DFT results

We ran DFT (r2SCAN) on monoclinic HfO2 (P21/c) and found that its thermal expansion coefficient along the a axis at 300 K is 5.5 ppm/°C, its α<sub>b</sub> (300 K) is 1.9 ppm/°C and its c-axis CTE at 300 K is 9.0 ppm/°C. Experimentally, it has a linear thermal expansion coefficient of 5.8 10⁻⁶/K (monoclinic, ceramic, mean up to the upper temperature) and a linear thermal expansion coefficient of 6.5 10⁻⁶/K (monoclinic, 273 to 673 K).

When nevskite (BiSe) is calculated with r2SCAN+rVV10, the thermal expansion coefficient along the a axis at 300 K is 10.9 ppm/°C, the α<sub>b</sub> (300 K) is 10.9 ppm/°C and the c-axis CTE at 300 K is 24.0 ppm/°C.

We ran DFT (r2SCAN) on orthorhombic Ni<sub>2</sub>Si and found that its thermal expansion coefficient along the a axis at 300 K is 11.8 ppm/°C, its α<sub>b</sub> (300 K) is 10.1 ppm/°C and its c-axis CTE at 300 K is 10.9 ppm/°C. When it is measured, the linear thermal expansion coefficient is 19 10⁻⁶/K and the linear thermal expansion coefficient is 18.4 10⁻⁶/K (along c, 295 to 1173 K, in situ powder XRD).